Simulation summary

At the PBE0 level, chalcopyrite AgAlS2 (I-42d) (on the r2SCAN structure) shows a calculated smallest valence-to-conduction band separation at the same k-point of 3.85 eV. When it is measured, the band gap is 3.13 eV (single crystal, room-temperature gap).
According to r2SCAN+rVV10, glassy ITO (In:Sn = 83:17) (remark: a learned potential made the glass; this method failed its lab check; its conductivities tend to be low) has a k_AF (T = 100 K) of 0.449 W/m·K, a k_AF (T = 150 K) of 0.591 W/m·K, a k_AF (T = 200 K) of 0.690 W/m·K, a k_AF (T = 250 K) of 0.758 W/m·K, a k_AF (T = 400 K) of 0.859 W/m·K and a k_AF (T = 500 K) of 0.889 W/m·K.
At the TM level, TiMo2CN2 (Cm, No. 8) shows a calculated energy band gap of 0.00 eV.
At the DFT-r2SCAN level, Ti3Co2In3 (P-62m, No. 189) shows a Ti 3d PDOS at E_F (states/eV/Ti atom) of 0.73, a Co 3d PDOS at E_F (states/eV/Co atom) of 0.37, an In 5s PDOS at E_F (states/eV/In atom) of 0.017 and an In 5p PDOS at E_F (states/eV/In atom) of 0.22.
According to DFT-r2SCAN, hexagonal Laves phase ZrOs2 has an electronic density of states at the Fermi level N(E_F) of 0.80 per eV per atom.
At the DFT-r2SCAN level, AuGeAs (C2, No. 5) (calculated at 600 K) shows a median speed of heat-carrying phonons along the lowest-κ direction of 1.2 km s⁻¹ and a median τ_ph (heat carriers, lowest-κ direction) of 58 ps.
At the DFT-r2SCAN level, Cu2MnGaSe4 (I-4, No. 82) shows a ΔH_f of -0.57 eV per atom.
At the DFT-r2SCAN level, NiPtCuIn (F-43m) shows an electronic density of states at the Fermi level N(E_F) of 0.52 per eV per atom.
At the EAM (force field) level, Pt3Au8 (C2/m, No. 12) shows a bulk modulus K of 188 GPa.
At the r2SCAN+U level, Ni3CoF8 (C222, No. 21) (calculated at 300 K) shows a κ_lat (a axis) of 6.2 W/m·K, a κ_lat (b axis) of 7.0 W/m·K and a c-axis phonon thermal conductivity k_ph of 5.8 W/m·K.
At the DFT-r2SCAN level, V2Mo3 (R-3m, No. 166) shows a perceptual lightness L* of 82, a CIELAB a* of -1, a b* of 2 and a C* of 2.
According to DFT-r2SCAN, Ca2NiGe3 (Fmmm, No. 69) has a Ni–Ge nearest-neighbor distance of 2.27 Å and a Ca–Ge nearest-neighbor distance of 3.18 Å.
At the DFT-r2SCAN level, YSc3 (P63/mmc) shows an imaginary part of the interband dielectric function at 3 eV of 9.1 and an imaginary part of the interband dielectric function at 5 eV of 4.7.
According to DFT-r2SCAN, Mg4Al5 (P6_3/mmc, No. 194) has a spectral width of the hyperbolic regime of 0.00 eV and an absorptive part ε_2 of the interband dielectric function averaged from 800 to 2500 nm of 65.
According to r2SCAN+rVV10, Cu3Ge(001) deposited on TiN(100) has a separation work of 1.58 J m⁻², a shortest interatomic distance across the interface of 2.03 Å and a Φ(film) − Φ(substrate) of 1.68 eV.
At the r2SCAN+rVV10 level, CsRbCl6 (P2/m, No. 10) shows a splitting of the top two valence bands of 0.01 eV.